Simulation summary

Compound  Symmetry  System  experiment  Method  Remark  Result
Hg₂GaTe₃I  P1, triclinic  -  -  r2SCAN+rVV10  -  E_form -0.3 eV per atom
BaGa2SiSe6  P1  -  -  r2SCAN, of the electrons alone  -  real part of the refractive index 2.460; birefringence magnitude 0.086
Rb2Cd2O3  P21/c  temperature: 300  -  Boltzmann equation in r2SCAN  -  orientation-averaged phonon thermal conductivity at room temperature from r²SCAN Boltzmann transport calculations 1.45 W m⁻¹ K⁻¹; lattice thermal conductivity along the least conductive direction at room temperature (BTE, r2SCAN) 1.28 W m⁻¹ K⁻¹; anisotropy factor κ_lat(max)/κ_lat(min) at room temperature from the BTE with the r2SCAN meta-GGA 1.40; average frequency-normalised phonon broadening at room temperature at the r2SCAN level 5.1 %; proportion of the phonon thermal conductivity due to interband tunnelling at room temperature in r2SCAN 19 %
VOs  Pm-3m  -  -  DFT-r2SCAN  -  largest site-resolved magnetic moment 0.82 μ_B; spontaneous magnetization 0.31 T; unsigned degree of spin polarisation at E_F 65 %; min(E_non-FM) − E_FM 41 meV per magnetic atom
Ge₂Si  Fm-3m, cubic  -  -  MACE-MPA-0 (machine-learned potential)  -  E_form 0.4 eV per atom
hexagonal lithium peroxide  -  -  optical gap 3.0 eV (powder, 295 K, UV/Vis diffuse reflectance)  DFT-HSE06  -  calculated electronic band gap 4.3 eV
MnNiZn intermetallic  P4mm, tetragonal  -  -  DFT-PBE  -  V/N 13 A^3/atom
CdAlPS  Pmn2₁, orthorhombic  -  -  r2SCANh  -  calculated electronic band gap 3.0 eV
lithium yttrium oxide LiYO₂  P2₁/c, monoclinic  -  -  DFT-PBEsol  -  total magnetic moment per atom 0.0 Bohr magnetons per atom
sodium aluminum germanide NaAl₂Ge  Cmcm, orthorhombic  -  -  DFT-r2SCAN  -  V/N 20 A^3/atom
sodium titanium selenide Na₄TiSe₄  Pnma, orthorhombic  -  -  r2SCAN+rVV10 with independent particles and HSE06's gap, at long wavelengths  -  long-wavelength birefringence in the independent-particle approximation 0.036; zero-frequency IPA refractive index n(0) 2.19
TaTiMo2  Fm-3m  -  -  PET-MAD-S 1.6 (machine-learned potential)  -  lowest ω_opt(Γ) (< 0 if imaginary) 177.4 cm-1
FrAgAt₂  P4/nmm, tetragonal  -  -  DFT-r2SCAN  -  calculated E_g^dir 1.90 eV
lutetium oxyiodide  Pmmn, orthorhombic  -  -  r2SCAN+D4  -  total magnetic moment per atom 0.0 Bohr magnetons per atom
magnesium alanate  P1, triclinic  -  MgAl2H8 (P-3m1): formation enthalpy -96.6 kJ/mol (single crystal)  r2SCAN+rVV10  -  E_form -0.1 eV per atom
terbium zirconium antimonide TbZrSb  I4/mmm, tetragonal  -  -  r2SCAN+rVV10  4f moments left out  total magnetic moment per atom 0.0 Bohr magnetons per atom